First-principles data

scandium orthophosphate (P6422)
functional: r²SCAN
in-plane electron effective mass m*_ab: 4.1 m_0
electron effective mass along c: 3.4 m_0

PtNi (P1)
functional: r²SCAN
Ni 3d projected DOS at the Fermi level (states/eV per Ni atom): 0.95
Pt 5d projected DOS at the Fermi level (states/eV per Pt atom): 0.57

LiCaAsO4 (P31c)
functional: r²SCAN
remark: without LO-TO splitting
highest phonon wavenumber at q = 0 (without LO–TO splitting): 912 1/cm

BiGa8As7 (F-43m)
functional: r²SCAN
principal EFG component V_zz at the Bi site: 0.00 ×10²¹ V/m²

amorphous Hf34Al31Si29La6 oxynitride with 13% N
functional: r2SCAN with HSE06's shift
remark: a learned potential made the glass
theoretical Tauc-plot optical bandgap: 5.053 eV
optical constant n at 633 nm: 1.870

RhMo2V5 (I4/mmm)
functional: r²SCAN
⟨ε_2^inter⟩ (800–2500 nm): 64

Ca2PtAu (Amm2), (010) surface, 5.8 Å film
functional: MS-PBEl
electron work function: 2.97 eV

ordered K0.5Rb1.5Se0.5Te0.5 (R3m)
functional: GGA-PBEsol
static dielectric constant: 6.5

NiCu6Y2Ba4O15 (Amm2)
functional: r²SCAN
formation energy: -1.99 eV atom⁻¹

La2BaSe4 (Cmcm), 600 K
functional: r2SCAN+rVV10
phonon thermal conductivity (κ_ph): 0.70 W m-1 K-1
lattice thermal conductivity κ_pure of isotopically pure material: 0.70 W m-1 K-1
lattice contribution to the thermal conductivity with 100 nm grains: 0.64 W m-1 K-1
phononic thermal diffusivity: 0.55 mm²/s
heat capacity at constant volume (C_v): 1.27 MJ/(m³ K)
C_v-weighted anharmonic phonon linewidth as % of frequency: 7.2

Ba3Sb2O (Pbam), antimony vacancy defect (v_Sb), 4h site at (0.11, 0.98, 0.5), under the most favorable growth conditions for the defect
functional: r2SCAN+rVV10 with HSE06 band edges
remark: further charges may be stable
energy of formation for net charge +1 with the electron chemical potential at the VBM: 0.49 eV

(10-12)-oriented NbYB4 surface (P6/mmm)
functional: r²SCAN
electron work function: 3.66 eV

Al3PdTa2 (P63/mmc)
functional: r²SCAN
elastic constant C11: 328 GPa
elastic constant C12: 88.8 GPa
elastic constant C13: 111 GPa
elastic constant C33: 359 GPa
elastic constant C44: 113 GPa

PdCo2Ge2 (P4/mbm)
functional: r²SCAN
maximum integrated spin magnetization within an atomic sphere: 0.63 μ_B
average spin splitting in the highest 1 eV of occupied states: 0.052 eV
splitting between spin-up and spin-down bands averaged over the bottom 1 eV of empty states: 0.069 eV

BiInZr4 (Cmmm), biaxial ε_∥ = +1%, (100) plane
functional: GGA-PBEsol
mean atomic volume: 22.6 A^3/atom

Bi2GeTe4 (R-3m)
functional: rev-vdW-DF2
mean atomic volume: 32.5 A^3/atom
experimental value: volume = 29.61 Å³/atom (diffraction)

strontium copper titanate (Im-3)
functional: r2SCAN+U
principal EFG component V_zz at the Sr site: 0.00 ×10²¹ V/m²
principal EFG component V_zz at the Cu site: -12.1 ×10²¹ V/m²
(V_xx − V_yy)/V_zz at the Cu site: 0.10
Cu quadrupolar coupling constant C_Q (absolute value): 64.6 MHz
highest ν_NQR(Cu): 32.4 MHz
principal EFG component V_zz at the Ti site: -0.25 ×10²¹ V/m²

AlGa2Rh3 (P4/mmm), in the unit cell of Co3Ga2Al
functional: PBEsol+SOC
theoretical E_g: 0.00 eV

K3Am(PO4)2 (P21/m)
functional: r²SCAN
mean atomic volume: 14.3 A^3/atom

(023)-oriented TlZr4C2 surface (Cmcm)
functional: r²SCAN
surface energy per unit area: 1.72 J/m²

AlNi2Mg (Fm-3m)
functional: r²SCAN
formation energy: -0.40 eV atom⁻¹

chalcopyrite silver indium telluride, at 0.5 GPa
functional: GLLB-SC
theoretical direct band gap: 0.692 eV
experimental value: AgInTe2 (I-42d) at ambient pressure: smallest direct gap = 1.12 eV (300 K, absorption)

ordered Hg0.2Cd0.8Se (P3m1)
functional: r2SCAN+rVV10
energy of the nonpolar reference structure relative to the polar phase: 91.2 meV/atom

VMnKF6 (P312), biaxial ε_∥ = -3%, (0001) plane
functional: r²SCAN
maximum local spin moment: 4.596 μ_B
strain energy per atom: 8.429 meV/atom
mean in-plane stress (negative in compression): -2.594 GPa

magnesium dichloride, freestanding sheet
functional: r²SCAN
electron affinity (EA): 1.58 eV

Pd2SrGeSb (P4/nmm)
functional: r²SCAN
ε′(633 nm): -8.9
dielectric loss factor ε″ at 633 nm wavelength: 9.2

BiSF (P63mc)
functional: DD-RSH-CAM
theoretical E_g: 2.56 eV

(010)-oriented Tutton salt Tl2Cu(SeO4)2·6H2O surface, outermost layer O, subsurface H
functional: r²SCAN
surface energy per unit area: 0.24 J/m²

MnCeLi2Cl8 (P2/m)
functional: r2SCAN+U+rVV10
magnetic moment at the Ce site: 0.09 μ_B
magnetic moment at the Mn site: 4.39 μ_B

Y3Gd5O12 (I212121), 300 K
functional: r²SCAN
κ_L along a: 9.9 W m-1 K-1
κ_L along b: 9.9 W m-1 K-1
κ_L along c: 9.5 W m-1 K-1

C glass (mass density 2.8 g cm⁻³)
functional: r2SCAN+rVV10
remark: a learned potential made the glass
harmonic heat capacity at 100 K: 0.0766 kJ/(kg K)
harmonic heat capacity at 150 K: 0.201 kJ/(kg K)
harmonic heat capacity at 200 K: 0.359 kJ/(kg K)
harmonic heat capacity at 250 K: 0.531 kJ/(kg K)
harmonic heat capacity at 300 K: 0.701 kJ/(kg K)
harmonic heat capacity at 400 K: 1.00 kJ/(kg K)

Sn(100) on MoN(10−11) (δ-MoN structure)
functional: r2SCAN+rVV10
interfacial cleavage energy: 2.10 J/m²
work of adhesion W_ad (at most 2γ_metal): 1.19 J/m²
contact angle: 0 degrees
interface spacing: 2.18 Å